Computed values

Ba2NpTaO6 (space group C2/m, #12) was studied in r²SCAN+U, where its nearest neighbours (Ta–O) equals 2.00 Å, its nearest neighbours (Np–O) equals 2.35 Å and its nearest neighbours (Ba–O) equals 2.74 Å.
NaLi3ZrSe4 (space group P-43m, #215) was studied in PET-OMat-S+D3(BJ) (machine-learned potential), where its volume equals 26.2 Å³ per atom.
Within r²SCAN, Pd4Cu4Au3 (space group Immm, #71) is found to have a states at Fermi level with spin-orbit coupling of 0.29 per eV per atom.
Within HSE06, ZnGa3ON3 (space group Pmn21) is found to have a calculated least direct gap of 2.78 eV and a calculated band gap with spin-orbit coupling of 2.77 eV.
La2ScInO6 (space group P2_1/c, #14) was studied in PBEsol (remark: doubtful), where its hole mass (harmonic mean over directions) equals 1.406 m_e.
CaCrO4(101)/LaYO3(100), coincidence cell 2 was studied in r²SCAN+rVV10, where its work of separation equals 0.966 J/m², its shortest distance across equals 2.16 Å and its interface dipole equals -1.54 eV.
LaPd2Cu3 (space group Cmmm, #65) was studied in r²SCAN, where its reflectance (450 nm) equals 55 %, its reflectance (550 nm) equals 60 %, its reflectance (633 nm) equals 61 % and its reflectance (650 nm) equals 61 %.
Within HSE06, Pt_Ti substitutional defect at the interface between TiSi(010) and Si(110) (1.59×10¹⁴ per cm²) (remark: another sort of site lies lower; a nearly equal site gives another shift; the contact is strongly strained; an idealized interface; the same calculation in r2SCAN failed its lab check) is found to have an energy relative to the main interface site (in place of Si, in the first atomic layer of Si) of -1.23 eV, an energy relative to the main interface site (in place of Ti, in the second atomic layer of TiSi) of -0.03 eV and an energy relative to the main interface site (in place of Ti, in the interior of TiSi) of 0.95 eV.
chalcopyrite copper aluminium ditelluride (temperature: 300) was studied in r²SCAN+rVV10, where its lattice thermal conductivity in its best direction at 300 K by the Boltzmann equation in r2SCAN equals 11.17 W/(m K), its mean lattice thermal conductivity with one isotope of each element at 300 K by the Boltzmann equation in r2SCAN equals 11.30 W/(m K), its share of the heat-carrying phonons' scattering that is by four-phonon collisions at 300 K by the Boltzmann equation in r2SCAN equals 16.5 %, its free path beyond which half of the heat is carried at 300 K by the Boltzmann equation in r2SCAN equals 202.2 nm, its lattice thermal conductivity along a at 300 K by the Boltzmann equation in r2SCAN equals 11.17 W/(m K) and its lattice thermal conductivity along b at 300 K by the Boltzmann equation in r2SCAN equals 11.17 W/(m K). In the lab, CuAlTe2 (I-42d) shows a thermal conductivity of 5.6 W/(m K) (300 K, less the electrons' part).
Within r²SCAN, SrMn2P2 (space group P-3m1, #164) is found to have a largest atomic moment of 3.88 μB, a magnetisation of 0.00 T and a lead of parallel spins over the best other order of -375.7 meV per magnetic atom.
HfZrIrCu (space group F-43m, #216) was studied in r²SCAN, where its mean Bader basin volume (Hf) equals 13.8 Å³, its mean Bader basin volume (Zr) equals 13.5 Å³, its mean Bader basin volume (Ir) equals 26.2 Å³ and its mean Bader basin volume (Cu) equals 16.0 Å³.
Within HSE06+D3, wurtzite aluminium nitride is found to have an elastic constant C33 of 383 GPa, an elastic constant C44 of 125 GPa and an elastic constant C66 of 133 GPa. In experiments on AlN (P63mc), the C33 is 395 GPa (wurtzite), the C44 is 118 GPa (hexagonal, single crystal, 298 K) and the C66 is 135 GPa (wurtzite, 300 K).
CaZn(CO3)2 (space group R-3, #148) was studied in r²SCAN, where its electron effective mass equals 1.00 electron masses.
Substitutional F on the N site in melt-quenched amorphous N0.5714Si0.4286 was studied in HSE06 (remark: this method failed its lab check in oxides; a learned potential made the glass; the carrier often lies away from the defect), where its standard deviation over sites of the transition level above valence band (+2/+1) equals 0.71 eV, its standard deviation over sites of the transition level above valence band (+1/0) equals 0.42 eV and its standard deviation over sites of the transition level above valence band (0/-1) equals 0.59 eV.
Substitutional As on the Si site (site 5 of 6) in Sn2Ge2Si3 (space group P1, #1) (1 in 12) was studied in r²SCAN, where its lattice constant a equals 4.167 Å, its lattice constant b equals 7.134 Å, its lattice constant c equals 12.31 Å, its mean distance from the doped site to its 4 nearest neighbours equals 2.567 Å and its change in volume per atom equals 0.817 %.
Ti3Mo3Ge2Si (space group P-62m) was studied in r²SCAN, where its resistivity at 300 K (a) equals 200 μΩ cm and its resistivity at 300 K (c) equals 60 μΩ cm.
Within r²SCAN, LiNiUS3 (space group P2_1/m, #11) is found to have a nearest neighbours (Ni–S) of 2.24 Å, a nearest neighbours (Li–S) of 2.50 Å and a nearest neighbours (U–S) of 2.70 Å.
Within r²SCAN, Ca5Ga6O14 (space group Cmc2_1, #36) is found to have a shear modulus of 41 GPa and a Young's modulus of 109 GPa.
SrPtSb2 (space group Cmcm, #63) was studied in r²SCAN+rVV10, where its elastic constant (C44) equals 16.8 GPa, its elastic constant (C55) equals 21.4 GPa and its elastic constant (C66) equals 27.1 GPa.
BaAuSn3 (space group I4mm, #107) was studied in r²SCAN, where its field gradient Vzz (Ba) equals 1.68 ×10²¹ V/m², its field gradient's asymmetry (Ba) equals 0.00, its quadrupole coupling size (Ba) equals 9.58 MHz and its highest NQR line (Ba) equals 4.79 MHz.
Electrons in RuGa2 (space group Fddd) was studied in HSE06 with spin–orbit coupling, where its Seebeck coefficient at 900 K (doping 1e+18 per cm³) equals 219 μV/K, its Seebeck coefficient at 900 K (doping 1e+19 per cm³) equals -237 μV/K, its Seebeck coefficient at 900 K (doping 1e+20 per cm³) equals -417 μV/K and its Seebeck coefficient at 900 K (doping 1e+21 per cm³) equals -229 μV/K.
Within r²SCAN, ZrPd15In4 (space group P4/mmm, #123) is found to have an interband ε2 (0.5 eV) of 78, an interband ε2 (0.75 eV) of 36, an interband ε2 (1 eV) of 25, an interband ε2 (1.25 eV) of 23, an interband ε2 (1.5 eV) of 30 and an interband ε2 (2 eV) of 32.
Within r²SCAN+rVV10, C2H8Mn2N2Se2 (space group Pbca, #61) is found to have a formation energy of -0.40 eV per atom.
Within PBE0, KGeSb (space group P3m1, #156) is found to have a volume of 32.1 Å³ per atom.